When BaSrAlNbO6 [#216] is calculated with PET-OMat-S (machine-learned potential), the average lattice thermal conductivity at 300 K is 5.120 W/(m·K) and the mean κ_lat of the monoisotopic crystal at T = 300 K is 5.130 W/(m·K). Measurements on unstrained CdTe (F-43m) find a thermal conductivity of 7.5 W/(m K) (300 K). When sphalerite-type CdTe (uniaxially strained by +3% along [110]) is calculated with PET-OMat-S (machine-learned potential) (remark: doubtful), the average lattice thermal conductivity at 300 K is 5.351 W/(m·K) and the mean κ_lat of the monoisotopic crystal at T = 300 K is 5.435 W/(m·K). When half-Heusler ScPtSb [F-43m] (-3% biaxial strain in the (110) plane) is calculated with PET-MAD-S 1.6 (machine-learned potential), the average lattice thermal conductivity at 300 K is 14.40 W/(m·K) and the mean κ_lat of the monoisotopic crystal at T = 300 K is 14.49 W/(m·K). When ordered NaCl0.5Br0.5 [#123] is calculated with r²SCAN, the average lattice thermal conductivity at 300 K is 2.629 W/(m·K), the lattice thermal conductivity perpendicular to the c axis at 300 K is 2.866 W/(m·K), the c-axis κ_lat at 300 K is 2.155 W/(m·K) and the mean κ_lat of the monoisotopic crystal at T = 300 K is 2.643 W/(m·K). When SrTiN2 [#129] is calculated with PET-OMAD-S (machine-learned potential), the average lattice thermal conductivity at 300 K is 8.152 W/(m·K), the lattice thermal conductivity perpendicular to the c axis at 300 K is 8.723 W/(m·K), the c-axis κ_lat at 300 K is 7.010 W/(m·K) and the mean κ_lat of the monoisotopic crystal at T = 300 K is 8.197 W/(m·K).